{"formula": "Ti2CrMn2C2", "sg": "I4/mmm", "case": "double counting: fixed, bands: r2scan, kelvin: 600", "xc": "r²SCAN+DMFT at 600 K with a fixed double counting", "proportion of states on the magnetic ions at the poorer edge of the DMFT band gap, defined as 0 if the gap is absent or set by a broad band [%]": 0.00, "electronic heat capacity coefficient by DMFT [mJ/(mol K²)]": 27.3}
{"formula": "iron copper germanide Fe2CuGe2", "sg": "Pmma", "xc": "r²SCAN+DMFT at 600 K with a fixed double counting", "proportion of states on the magnetic ions at the poorer edge of the DMFT band gap, defined as 0 if the gap is absent or set by a broad band [%]": 0.00, "electronic heat capacity coefficient by DMFT [mJ/(mol K²)]": 21.0, "measured": "Sommerfeld coefficient = 25.2 mJ/(mol K²) (at a low temperature, from the heat capacity, on a polycrystal)"}